Simulation summary

Task: estimate the SevenNet-0 (machine-learned potential) result for Hf (hafnium metal) (R-3m).
Answer: cell volume per atom 22.5 Å³/atom
Experimentally, Hf (P63/mmc) has a volume of 22.35 Å³/atom (diffraction).

Task: estimate the DFT (r2SCAN) result for V2Rh3Ge (Cmmm).
Answer: cell volume per atom 13.7 Å³/atom

Task: estimate the hybrid DFT (HSE06) result for Mo3Rh (Pm-3n).
Answer: cell volume per atom 15.0 Å³/atom

Task: estimate the PET-OMat-S (machine-learned potential) result for LaSc2InN (P4/mmm).
Answer: cell volume per atom 21.3 Å³/atom

Task: estimate the hybrid DFT (HSE06) result for MgAg2GeS4 (I-42m).
Answer: cell volume per atom 22.5 Å³/atom

Q: What does hybrid DFT (HSE06) give for In2Ga3P4Sb (R3m) ((0001)-plane biaxial strain: +0.8%)?
A: The cell volume per atom is 24.4 Å³/atom.

Task: estimate the DFT (r2SCAN) result for CaPd2Sb2 (P4/nmm).
Answer: cell volume per atom 22.6 Å³/atom

Task: estimate the DFT (LDA) result for In2ZrF6 (P-3m1).
Answer: cell volume per atom 16.2 Å³/atom